W2B (I4/mcm), -1.5% biaxial strain in the (110) plane | DFT-PBEsol | calculated band gap 0.0 eV; vs lab value: unstrained W2B (I4/mcm): band gap 0 eV (a metal, no gap)
AuPdF6 (P2_1/c, monoclinic) | DFT-r2SCAN | calculated band gap 0.6 eV
C6H18B3Cl6N3Si3 (R3c, rhombohedral) | r2SCAN+rVV10 | calculated band gap 5.8 eV
WNa3O3N (Pmn2_1, orthorhombic) | DFT-HSE06 | calculated band gap 4.7 eV
InHBr (C2/m) | DFT-r2SCAN | calculated band gap 2.6 eV
Ti3RuCN3 (Pmm2) | LAK | calculated band gap 0.0 eV
In6BaSi2 (P4/mmm, tetragonal) | AM05 | calculated band gap 0.0 eV
KH3Se2O6 (Pbcn, orthorhombic), structure relaxed with r2SCAN+rVV10 | DFT-HSE06 | calculated band gap 6.1 eV; vs lab value: optical gap 4.9 eV (single crystal, 298 K, approximate value, optical absorption edge)
MnYRbTe3 (Cmcm, orthorhombic) | DFT-HSE06 | calculated band gap 2.2 eV
CuClI (P1, triclinic), P1 chemical order, 50% hetero-pairs | DFT-PBEsol | calculated band gap 0.0 eV
Tl4UPu3Te8 (R-3m) | DFT-HSE06 | calculated band gap 1.4 eV
ordered CdI0.25Br1.75 (Pm, monoclinic) | HSEsol | calculated band gap 3.1 eV
CuTaMg2 (I4/mmm, tetragonal) | r2SCAN+SOC | calculated band gap 0.0 eV
ordered PtS1.75Te0.25 (R3m, rhombohedral), lattice parameters set to Mo4S7Te values | M11-L | calculated band gap 0.6 eV
BiLi4RbCsSb (Pmm2, orthorhombic) | MN15 | calculated band gap 1.8 eV
Mg5Al6O14 (P2/m) | DFT-HSE06 | calculated band gap 6.5 eV
CuP2 (P2_1/c, monoclinic) | r2SCAN-L | calculated band gap 1.0 eV; vs lab value: band gap 1.51 eV (optical absorption edge at room temperature)
TlHSeO3 (P-1) | DFT-HSE06 | calculated band gap 4.2 eV
V2ZnO4 (I4_1/a, tetragonal) | r2SCAN+U | calculated band gap 1.4 eV
UCe2Na2Se6 (C2/m, monoclinic) | DFT-HSE06 | calculated band gap 2.4 eV
SrPt3P (P4mm) | DFT (LDA) | calculated band gap 0.0 eV; vs lab value: SrPt3P (P4/nmm): band gap 0 eV (a metal, no gap)
BiCa2SbO6 (R3, rhombohedral) | DD-RSH-CAM | calculated band gap 4.6 eV
Ga4V2Ca (I4/mmm, tetragonal) | DFT-HSE06 | calculated band gap 0.0 eV
SiS2 (C2) | DFT (LDA) | calculated band gap 2.9 eV
GdCl2 (R3m, rhombohedral) | r2SCAN+rVV10 | calculated band gap 0.7 eV
AcPdTeO6 (P-31c) | DFT-HSE06 | calculated band gap 2.1 eV
Pb3Si3Ge2 (Pmm2, orthorhombic) | HSE12s | calculated band gap 0.0 eV
Ga3Ru2Y3 (Cmcm, orthorhombic) | DFT-r2SCAN | calculated band gap 0.0 eV
B13N2 (C2/m, monoclinic) | DFT-r2SCAN | calculated band gap 0.0 eV
InAg2Au3 (P-6m2, hexagonal), strained +0.75% in shear between [11-20] and [0001] | DFT-HSE06 | calculated band gap 0.0 eV
SnGe3Si8 (P3m1, trigonal) | GFN1-xTB (tight binding) (remark: doubtful: the gap is so narrow that the bands may be crossed or inverted) | calculated band gap 0.0 eV
SnPb3S4 (Amm2, orthorhombic), ε_biax = +1.6% in the (001) plane | DFT-r2SCAN | calculated band gap 1.3 eV